When SnVW2S8 (Imm2, #44) ((010) in-plane biaxial strain of -2.25%) is calculated with HSE06+D3(BJ) (remark: doubtful: the cells may be in different spin or electronic states, so their differences needn't come from the stated change), the net spin moment is 0.12 μB/atom.
When RhCdF6 (R-3, #148) is calculated with DFT-HSE06, the maximum site-projected spin moment is 0.799 Bohr magnetons.
We ran DFT-r2SCAN on IrRhLa3 (C2/m, #12) and found that its elastic constant C11 is 69.2 GPa, its elastic constant C12 is 44.7 GPa, its elastic constant C13 is 40.5 GPa, its elastic constant C22 is 92.3 GPa, its elastic constant C23 is 52.6 GPa and its elastic constant C33 is 76.6 GPa.
We ran DFT-r2SCAN on Mn8TaSc3 (P1, #1) and found that its shear modulus μ is 73.0 GPa, its elastic modulus is 164 GPa, its negative ratio of transverse to axial strain is 0.13, its density is 6.58 g cm⁻³, its K is 73.0 GPa and its universal anisotropic index is 0.07.
When TiLaTe3 (C2/m, #12) is calculated with r²SCAN+rVV10, the EFG Vzz (La) is 2.93 ×10²¹ V/m², the η of the EFG at La is 0.54, the La NQCC (absolute value) is 14.6 MHz, the highest pure quadrupole resonance frequency of lanthanum is 3.03 MHz, the EFG Vzz (Ti) is -3.52 ×10²¹ V/m² and the η of the EFG at Ti is 0.11.
When Tl6TeO6 (R-3, #148) is calculated with DFT-r2SCAN, the average Bader charge of Tl is 0.67 e, the average Bader charge of Te is 3.33 e and the average Bader charge of O is -1.23 e.
When LaB2C2 (P4/mbm, #127) is calculated with DFT-r2SCAN, the bare conduction-electron plasma energy Ep is 4.70 eV, the lowest principal unscreened plasma frequency is 3.60 eV, the lowest-energy plasmon is 1.54 eV, the transparency window width above the plasmon energy is 0.00 eV, the total solar absorptance of an opaque surface is 57 % and the daylight transmittance of a 10 nm film is 61 %.
When CoYCa (Cmcm, #63) is calculated with DFT-r2SCAN (remark: metallic, and in good metals electrons carry most of the heat), the ratio of bulk to shear moduli (K/G) is 1.66, the P-wave velocity VP is 4.01 km/s, the shear sound velocity is 2.32 km/s, the average elastic wave velocity vm is 2.57 km/s, the T_Debye is 251 K and the minimum lattice thermal conductivity is 0.52 W/(m·K).
When VCe3Tl3Se8 (R-3m, #166) is calculated with r²SCAN+rVV10, the saturation magnetic polarisation Js is 0.10 T and the spin polarisation at the Fermi level is 100 %.
When Tc2Li3O6 (C2/m, #12) is calculated with r²SCAN shifted to the HSE06 gap, the n(589 nm) at 52° from the a axis is 2.21, the refractive index (589 nm, 36° from c) is 2.70 and the real part of the refractive index at 589 nm with the electric field 7° off the b axis is 3.84.
We ran DFT-HSE06 on kesterite CZTS ((001) in-plane biaxial strain of +1.2%) and found that its average volume per atom is 20.4 Å³/atom. Experiment gives unstrained Cu2ZnSnS4 (I-4) a volume of 20.02 Å³/atom (293 K, diffraction).
We ran DFT-r2SCAN on calcium ruthenium trioxide (CaRuO3) (I4/mcm, #140) and found that its average volume per atom is 11.4 Å³/atom. Experimentally, CaRuO3 (Pnma) has a volume of 11.29 Å³/atom (diffraction).
We ran DFT-r2SCAN on GaAuAgMg (F-43m, #216) and found that its DOS at EF is 0.21 per eV per atom.
When SnBe2Ag2S5 (P2_1, #4) is calculated with r²SCAN+rVV10, the E_hull (compound itself excluded from the hull) is 65 meV/atom and the cohesive energy per atom is 3.93 eV atom⁻¹.
When actinium phosphide (AcP) (Fm-3m, #225) (temperature: 900, bands: hse06, carriers: electrons, doping: 19) is calculated with AMSET without the carriers' screening of phonons (r²SCAN's bands fitted to HSE06's, with spin-orbit coupling), the Seebeck coefficient calculated with AMSET at 900 K and an electron concentration of 10¹⁹ cm⁻³ is -270 μV K⁻¹, the peak n-type thermoelectric power factor S²σ at 900 K from AMSET is 22.3 μW/(cm K²), the AMSET-calculated best-axis power factor (PF) at 900 K, maximized over electron concentration is 22.3 μW/(cm K²), the AMSET peak σS² along the most favourable axis divided by σS² along the least favourable axis at equal n-type doping and 900 K is 1.0 and the peak dimensionless figure of merit for electron carriers at 900 K with an assumed phonon thermal conductivity κph is 0.95.
When C6H20Br2N2O2 (P-1, #2) is calculated with r²SCAN+rVV10 shifted to the HSE06 gap, the threshold energy for direct absorption of 1 per micrometer is 6.32 eV, the calculated excess of the optical onset over the energy gap is 0.03 eV, the threshold energy for direct absorption of 10 per micrometer is 6.66 eV, the direct absorption coefficient at 589 nm is 0.00 per μm and the maximum theoretical PV efficiency for a 0.5-micrometer-thick absorber (direct absorption only) is 0.0 %.
When NbGa2Ba3O9 (P-3m1, #164) is calculated with DFT-r2SCAN, the saturation magnetic polarisation Js is 0.060 T and the spin polarisation at the Fermi level is -100 %.
When GeSeS (P2_1/c, #14) (calculated at 300 K) is calculated with r²SCAN+rVV10, the median vg of heat-carrying phonons along the κ_max direction is 1.4 km/s and the median τ of heat-carrying phonons along the κ_max direction is 16 ps.
When Fr2KV3F12 (R-3) is calculated with DFT-HSE06, the calculated smallest valence-to-conduction band separation at the same k-point is 3.33 eV and the calculated band gap including spin-orbit coupling is 3.33 eV.
We ran DFT-r2SCAN on V3B4 (Immm, #71) and found that its resistivity at 300 K with current parallel to a is 8.7 micro-ohm cm, its ρ (I ∥ b) at 300 K is 11 micro-ohm cm and its c-axis resistivity at 300 K is 11 micro-ohm cm.
We ran DFT-r2SCAN on Fe2TbSi2 (I4/mmm, #139) and found that its average volume per atom is 15.7 Å³/atom.
When La2Co3Ni (R-3m) is calculated with DFT-r2SCAN, the ⟨V_Bader⟩(La) is 19.8 Å³, the ⟨V_Bader⟩(Co) is 15.1 Å³ and the ⟨V_Bader⟩(Ni) is 15.7 Å³.
When a film of monoclinic SrGeO3(11-1) on orthorhombic GeSe(001), fit 2 is calculated with r²SCAN+rVV10 with HSE06 band edges, the valence band offset (film relative to the substrate) is -3.39 eV and the conduction band offset (film relative to the substrate) is 0.548 eV.
We ran r²SCAN with HSE06 band edges on a hydrogen interstitial defect (H(i)) in ZnCd3O4 (Pmn2_1, #31) (at the defect's most favorable μ limit) and found that its formation energy (charge +1, Fermi level at VBM) is -1.01 eV.
When nitrogen on the oxygen site (N(O)) in bismuth silicon oxide (Bi12SiO20) (I23, #197) (8c site (0.2, 0.2, 0.2), most favorable growth conditions for this defect) is calculated with r²SCAN with HSE06 band edges (remark: further charges may be stable), the formation energy (charge +3, Fermi level at VBM) is -0.36 eV, the formation energy (charge +2, Fermi level at VBM) is 0.91 eV, the formation energy (charge +1, Fermi level at VBM) is 2.71 eV, the formation energy (charge 0, Fermi level at VBM) is 3.51 eV and the formation energy (charge -1, Fermi level at VBM) is 4.49 eV.
We ran DFT-r2SCAN on the (0001) surface of Bi2Si3O9 (P6_3/m, #176) and found that its E_surf is 0.47 J m⁻².
When NpFeCsS3 (Cmcm, #63) is calculated with r²SCAN+rVV10, the ΔEf is -1.50 eV atom⁻¹.
We ran DFT-r2SCAN on AuMgLiS2 (Pccm, #49) and found that its energy above the ground-state hull is 80 meV/atom, its cohesive energy per atom is 3.61 eV atom⁻¹, its density is 4.83 g cm⁻³ and its ΔEf with SOC is -1.082 eV atom⁻¹.
We ran r²SCAN+rVV10 on Th4PSe4 (C2/m, #12) and found that its calculated electronic band gap is 0.00 eV.
When a neutral gallium vacancy (V(Ga)) (5-fold site) in Al4Ga3CuBa2 (P-4m2, #115) (calculated in a cell of 30 atoms) is calculated with DFT-r2SCAN, the DOS within ~0.4 eV of EF is 0.347 states/eV per atom.
We ran r²SCAN with spin–orbit coupling on Ge3As2Se6 (R-3m) (remark: The undoped crystal's own electrons and holes change the coefficient by 10 μV/K or more up to 10¹⁹ per cm³ at 600 K and up to 10²⁰ at 900 K, and the second set's often at heavier doping and lower temperature too. Those values hang on the gap, and on giving electrons and holes the same relaxation time. r2SCAN usually makes a gap too narrow. HSE06 gives these bands a gap of 0.54 eV) and found that its intrinsic Seebeck coefficient at 300 K is -16 μV K⁻¹, its intrinsic Seebeck coefficient at 600 K is 19 μV K⁻¹ and its intrinsic Seebeck coefficient at 900 K is 23 μV K⁻¹.
When La3Cu (P4/mmm) is calculated with rMS-RPBEl (remark: doubtful: it includes the strain energy of another functional's geometry), the ΔEf is -0.05 eV atom⁻¹.